Calculations on a copper antisite on the bismuth site (Cu(Bi)) in monoclinic Bi2CuSbO6 in P21/c, #14 (in the growth that favours it most) with r2SCAN with HSE06 band edges (remark: further charges may be stable) yield a formation energy ΔE_f with the Fermi level at the center of the bandgap of 0.27 eV.
With r2SCAN meta-GGA, we obtain for Sr3Zn8Al3 in Immm an ε_2 at 0.5 eV excluding the intraband (Drude) term of 84, an ε_2 at 0.75 eV excluding the intraband (Drude) term of 65, an ε_2 at 1 eV excluding the intraband (Drude) term of 62, an ε_2 at 1.25 eV excluding the intraband (Drude) term of 36, an ε_2 at 1.5 eV excluding the intraband (Drude) term of 32 and an ε_2 at 2 eV excluding the intraband (Drude) term of 22.
With r2SCAN meta-GGA, we obtain for Sc4Mg3Sn in R-3m a bulk modulus of 59 GPa.
Calculations on orthorhombic CoHPO3·H2O in Pca21, #29 with r2SCAN+U+rVV10 yield a cell volume per atom of 9.8 Å³ per atom. Experiment gives it a volume of 10.02 Å³/atom (diffraction).
Calculations on BaSr2LaRuZnO8 in Amm2 with SevenNet-0 (machine-learned potential) yield a highest Gamma-point phonon wavenumber of the calculated cell of 674.6 1/cm.
With HSE06 hybrid DFT, we obtain for the (010) surface of Ag2SnTeS2 in Imm2 (ending in Ag over S, from the bulk band edges) a surface electron affinity χ of 4.74 eV.
Calculations on C4H4Al2Br6N2 in P21/c with r2SCAN+rVV10 yield a zz component of the Al electric-field-gradient tensor in its principal axis system of 1.71 ×10²¹ V/m², a η_Q(Al) of 0.40, a magnitude of the Al quadrupole coupling constant of 6.05 MHz, a highest pure quadrupole resonance frequency of aluminum of 1.76 MHz, a zz component of the N electric-field-gradient tensor in its principal axis system of -6.26 ×10²¹ V/m² and a η_Q(N) of 0.34.
With r2SCAN meta-GGA, we obtain for BaAg8As4 in I4/m a colour parameter L* of 71, an a* value of -1, a b* of -1 and a chroma (C*_ab) of 2.